First-principles data

DFT-r2SCAN gives a freestanding sheet of CaC<sub>12</sub> in No. 191 (3L) an E<sub>vac</sub> − E<sub>F</sub> of 3.5 eV. DFT-r2SCAN predicts that the (11-20) face of Y<sub>2</sub>Ni<sub>12</sub>As<sub>7</sub> in No. 174 (outermost layer Ni, subsurface YAs (out of Y<sub>2</sub>As), Ni and NiAs) has an E<sub>vac</sub> − E<sub>F</sub> of 4.1 eV. DFT-PBEsol gives the (101) face of Cr<sub>4</sub>Tc<sub>2</sub>NiAl<sub>2</sub>B<sub>6</sub> in No. 65 (NSP calculation) an E<sub>vac</sub> − E<sub>F</sub> of 5.0 eV. DFT-HSE06 predicts that the (110) face of Sc<sub>3</sub>PdNi<sub>2</sub> in No. 123 (film 4.5 angstroms in thickness) has an E<sub>vac</sub> − E<sub>F</sub> of 3.2 eV. DFT-PBEsol gives a (100)-cut slab of BaAuNiSn<sub>2</sub> (around 9 Å in thickness, indices relative to the ordered structure's axes, outermost Sn exchanged for Si) an E<sub>vac</sub> − E<sub>F</sub> of 3.7 eV. DFT-r2SCAN predicts that the (0001) face of TlTiS<sub>2</sub> in No. 194 has an E<sub>vac</sub> − E<sub>F</sub> of 2.7 eV. DFT-r2SCAN gives the (100) face of RhPt<sub>3</sub> in No. 139 (film 3.9 angstroms in thickness) an E<sub>vac</sub> − E<sub>F</sub> of 5.7 eV. DFT-r2SCAN gives the (111) face of beta′-Ni<sub>2</sub>TiAl (outermost layer Ti, subsurface Ni) an E<sub>vac</sub> − E<sub>F</sub> of 2.8 eV. DFT-r2SCAN gives the (110) face of MgAg<sub>2</sub>Ga in No. 225 (outermost layer MgAg<sub>2</sub>Ga, subsurface MgAg<sub>2</sub>Ga) an E<sub>vac</sub> − E<sub>F</sub> of 4.3 eV. DFT-r2SCAN gives the (100) face of YHfRu<sub>2</sub> in No. 123 (outermost layer YHf, subsurface 2 Ru) an E<sub>vac</sub> − E<sub>F</sub> of 3.4 eV. optB86b-vdW gives the (110) face of Nb<sub>3</sub>In in No. 123 (film 4.8 angstroms in thickness) an E<sub>vac</sub> − E<sub>F</sub> of 4.7 eV. DFT-HSE06 predicts that the (001) face of V<sub>4</sub>CuTe<sub>8</sub> in No. 216 (film 16.1 angstroms in thickness) (remark: doubtful: the cells may be in different spin or electronic states, so their differences needn't come from the stated change) has an E<sub>vac</sub> − E<sub>F</sub> of 5.4 eV. DFT-r2SCAN gives the (211) face of skutterudite CoP<sub>3</sub> (outermost layer P, subsurface half a plane of Co and P) an E<sub>vac</sub> − E<sub>F</sub> of 5.0 eV. DFT-PBEsol gives the (100) surface of ZrGaSe in P4/nmm (3.7 Å film) an E<sub>vac</sub> − E<sub>F</sub> of 4.6 eV. DFT-r2SCAN predicts that the (210) surface of LaPrNiN2 in Pnma (no spin) has an E<sub>vac</sub> − E<sub>F</sub> of 2.6 eV. DFT-r2SCAN gives an Al8Cu4Er(101) slab in I4/mmm, #139 (terminated by half a layer of Al, with ErCu2Al2 beneath) an E<sub>vac</sub> − E<sub>F</sub> of 4.2 eV. DFT-r2SCAN gives the (001) face of Hf<sub>3</sub>Zr<sub>3</sub>In<sub>2</sub> in No. 47 (outermost layer 2 Hf, subsurface ZrIn) an E<sub>vac</sub> − E<sub>F</sub> of 4.0 eV. r2SCAN+SOC gives the (001) face of PtPd<sub>3</sub>Ag<sub>2</sub> in No. 11 (film 8.4 angstroms in thickness) an E<sub>vac</sub> − E<sub>F</sub> of 4.7 eV. DFT-r2SCAN predicts that the (001) face of Sc<sub>5</sub>PS<sub>4</sub> in No. 71 (film 9.1 angstroms in thickness) has an E<sub>vac</sub> − E<sub>F</sub> of 2.9 eV. DFT-r2SCAN predicts that the (001) surface of Ag2F5 in P-1 (ending in F over F and 2 Ag) has an E<sub>vac</sub> − E<sub>F</sub> of 7.7 eV. DFT-r2SCAN gives the (010) face of B33 ZrNi in No. 63 (outermost layer Zr, subsurface Ni) an E<sub>vac</sub> − E<sub>F</sub> of 3.6 eV. HSE03 predicts that the (10-10) face of Ta<sub>2</sub>Fe<sub>3</sub>Co in No. 194 (film 4.1 angstroms in thickness) has an E<sub>vac</sub> − E<sub>F</sub> of 4.2 eV. HSE06+D3(BJ) predicts that a sheet of HfTaSe2Te2 in P2/m (3 layers) (remark: doubtful) has an E<sub>vac</sub> − E<sub>F</sub> of 4.6 eV. DFT-r2SCAN predicts that the (112) surface of DyPt2Si2 in P4/nmm has an E<sub>vac</sub> − E<sub>F</sub> of 4.3 eV. DFT-r2SCAN gives the (010) face of BiMnSe<sub>3</sub> in No. 11 (film 12.7 angstroms in thickness) an E<sub>vac</sub> − E<sub>F</sub> of 5.0 eV. DFT-r2SCAN predicts that the (001) face of ThPS in No. 129 (outermost layer S, subsurface Th) has an E<sub>vac</sub> − E<sub>F</sub> of 3.8 eV. Experimentally, TaSi2 (P6422) has a work function of 4.75 eV. DFT-r2SCAN predicts that the (22-43) surface of C40 TaSi2 in P6422 has an E<sub>vac</sub> − E<sub>F</sub> of 4.5 eV. vdW-DF-cx predicts that the (001) face of Ba<sub>2</sub>CuP<sub>2</sub>O<sub>8</sub> in No. 12 (film 19.8 angstroms in thickness) (remark: not the ground state; doubtful) has an E<sub>vac</sub> − E<sub>F</sub> of 4.5 eV. DFT-r2SCAN gives the (11-23) surface of Ca2Al3Sn in R-3m an E<sub>vac</sub> − E<sub>F</sub> of 3.5 eV. DFT-r2SCAN predicts that the (101) face of LuCo<sub>2</sub>Ge<sub>2</sub> in No. 139 (outermost layer Lu, subsurface Co) has an E<sub>vac</sub> − E<sub>F</sub> of 3.0 eV. DFT-r2SCAN predicts that the (110) face of MnSnSb<sub>2</sub>O<sub>8</sub> in No. 65 (outermost layer 2 O, subsurface 2 Sb) has an E<sub>vac</sub> − E<sub>F</sub> of 5.7 eV. N12 gives a (001)-cut slab of MoRu<sub>6</sub> (~12 Å thick ({210} of the parent cubic lattice), outermost Ru replaced by Co) an E<sub>vac</sub> − E<sub>F</sub> of 4.1 eV.